Task: estimate the DFT-r2SCAN result for B20 chromium monosilicide (without spin polarization).
Answer: theoretical electronic band gap 0.00 eV
When CrSi (P213) is measured, the band gap is 0 eV (metallic, no gap).

Task: estimate the PET-MAD-S 1.6+D3(BJ) (machine-learned potential) result for a two-dimensional (2D) nanosheet of AlCl3 (aluminium trichloride) (space group C2/m) (layer count 3).
Answer: cleavage energy Ecl 0.22 J m⁻²

Q: What does DFT-PBEsol give for cubic sodium tetraselenoantimonate?
A: The volume per atom is 25.3 Å^3/atom.
In the lab, it shows a volume of 26.38 Å³/atom (diffraction).

Task: estimate the DFT-r2SCAN result for Au3Th (space group P63/mmc).
Answer: density ρ 15.61 g cm⁻³, signed distance to the hull of all other phases (positive above) 19 meV atom⁻¹, cohesive energy (E_coh) 4.73 eV atom⁻¹ and density of states at the Fermi level 0.55 per eV per atom

Task: estimate the vdW-DF-C09 result for a sheet of 1T-PtSe2 (space group P-3m1) (2 layers).
Answer: cleavage energy Ecl 0.50 J m⁻²

Task: estimate the DFT-r2SCAN result for TiSiC2 (space group P3m1) (+0.75% uniaxial strain parallel to [11-20]) (remark: doubtful: the k-points may have missed a band edge, or a crossing of bands).
Answer: direction-averaged hole mass mh (harmonic mean) 0.392 mₑ

Q: What does DFT-HSE06 give for GeVO4 (space group I41md)?
A: The Heyd–Scuseria–Ernzerhof (HSE06) energy gap Eg is 2.84 eV.

Task: estimate the r2SCAN+rVV10 result for Re2AgKO8 (space group I-4).
Answer: formation enthalpy -1.73 eV atom⁻¹

Task: estimate the PET-OMAD-S (machine-learned potential) result for ordered CaTe0.75Se0.25 (space group Pm-3m).
Answer: isotropic aggregate VS 2.461 km s⁻¹ and θD from the mean sound velocity 261.5 K

Q: What does PBE+D3 give for CuBr (copper monobromide) (space group R3m)?
A: The magnetization M is 0.00 μB/atom.

Task: estimate the DFT-PBEsol result for a neutral copper-on-yttrium antisite defect (CuY) in Cu4PtY (space group F-43m) (24-atom supercell).
Answer: density of electronic states g(E) within roughly 0.4 eV on either side of the Fermi level 0.414 states/eV per atom

Task: estimate the r2SCAN+rVV10 result for CuScP2 (space group P4/nmm).
Answer: width of the energy window where the principal components of Re ε differ in sign 0.58 eV, C* (CIE L*C*h) 4, lightness L* 74, red–green coordinate a* 4, yellowness (b*) 0.00 and minimum principal-axis plasma energy ħω_p,min 1.60 eV

Q: What does DFT-HSE06 give for Cd3Te2I2 (space group P-4m2)?
A: The theoretical electronic band gap is 2.16 eV.

Q: What does DFT-PBE give for IrRu2Ta3B3 (space group Pmma)?
A: The density ρ is 14.42 g cm⁻³, the signed distance to the hull of all other phases (positive above) is 72 meV atom⁻¹, the cohesive energy (E_coh) is 7.71 eV atom⁻¹ and the density of states at the Fermi level is 0.67 per eV per atom.

Q: What does DFT (LDA) give for ScInN2 (space group P4/mmm) (+0.5% uniaxial strain along [001])?
A: The lattice parameter a is 3.182 Å, the lattice parameter c is 4.583 Å, the density ρ is 6.718 g cm⁻³, the average nearest-neighbor distance ⟨dNN⟩ is 2.250 Å, the d_min(N–first shell) is 2.250 Å and the longest N–neighbour distance in the first coordination sphere is 2.291 Å.

Task: estimate the SevenNet-0 (machine-learned potential) result for Ti2MoHfN4 (space group P4mm).
Answer: formation enthalpy -1.37 eV atom⁻¹

Task: estimate the DFT-PBEsol result for magnesium aluminium oxide spinel (space group Fd-3m).
Answer: electron effective mass m* 0.37 mₑ

Task: estimate the DFT-r2SCAN result for Rb2Po2O5 (space group Ima2).
Answer: density ρ 5.95 g cm⁻³, signed distance to the hull of all other phases (positive above) 73 meV atom⁻¹ and cohesive energy (E_coh) 3.50 eV atom⁻¹

Task: estimate the DFT-r2SCAN result for AuRbPo (space group P63/mmc).
Answer: density ρ 7.49 g cm⁻³, signed distance to the hull of all other phases (positive above) 10 meV atom⁻¹, cohesive energy (E_coh) 2.76 eV atom⁻¹ and density of states at the Fermi level 0.05 per eV per atom

Q: What does PET-OMat-S (machine-learned potential) give for ordered Mg0.5Zn0.5O (space group P-6m2) (-2% uniaxial strain parallel to [1-100])?
A: The lowest zone-center optical phonon frequency (negative if imaginary) is 190.0 cm-1.

Task: estimate the PET-OMAD-S+D3(BJ) (machine-learned potential) result for delafossite CuYO2 (space group R-3m).
Answer: volume per atom 14.8 Å^3/atom

Q: What does DFT (LDA) give for TiPbSe3 (space group P4mm)?
A: The theoretical electronic band gap is 0.00 eV.

Task: estimate the DFT-r2SCAN result for LaRhGe2 (space group Cmcm).
Answer: density ρ 7.77 g cm⁻³, cohesive energy (E_coh) 5.21 eV atom⁻¹ and density of states at the Fermi level 0.442 per eV per atom

Q: What does DFT-r2SCAN give for BaRh6As4 (space group I4/mmm)?
A: The volume per atom is 18.1 Å^3/atom.

Task: estimate the r2SCAN+rVV10 result for cubic zirconium oxide sulfide (without spin polarization).
Answer: theoretical min. direct gap 3.48 eV

Task: estimate the the Bethe-Salpeter equation (on r2SCAN's bands) result for Li2Mg2O5 (space group P-3m1) (gap: G0W0).
Answer: BSE binding energy of the lowest singlet exciton 1.932 eV, energy of the first non-dark singlet exciton relative to the lowest singlet 0.000 meV and E(S1) − E(T1) 1098.3 meV

Q: What does r2SCAN, for the best-conducting or the mean polarisation give for PtLiSb (space group P63mc)?
A: The lowest plasmon energy (best-conducting or mean polarization) is 15.70 eV.

Task: estimate the DFT-r2SCAN result for MgNa2H4 (space group Pbam).
Answer: theoretical electronic band gap 3.98 eV

Q: What does DFT-r2SCAN give for NaFeTe2O6 (space group P21/c)?
A: The maximum altermagnetic spin splitting is 0.24 eV, the average AM spin splitting is 0.039 eV and the energy by which the lowest altermagnetic ordering is favored over its best non-AM competitor is 1.9 meV per magnetic atom.

Q: What does DFT-r2SCAN give for GdCs5O4 (space group I-4) (remark: the magnetic order is undecided)?
A: The largest atomic magnetic moment is 6.81 Bohr magnetons, the Js is 0.24 T and the energy advantage of parallel spin alignment over the best alternative arrangement is 0.0 meV per magnetic atom.

Q: What does DFT-r2SCAN give for FeUSi (space group Pnma)?
A: The density ρ is 11.40 g cm⁻³, the signed distance to the hull of all other phases (positive above) is 31 meV atom⁻¹, the cohesive energy (E_coh) is 5.27 eV atom⁻¹ and the density of states at the Fermi level is 0.68 per eV per atom.

Q: What does PET-OMat-S (machine-learned potential) give for Nowotny–Juza lithium zinc phosphide (remark: without LO-TO splitting)?
A: The highest-frequency Γ mode without LO–TO splitting is 361 cm-1.
Measurements on it find a highest zone-centre phonon of 363 cm⁻¹ (Raman scattering).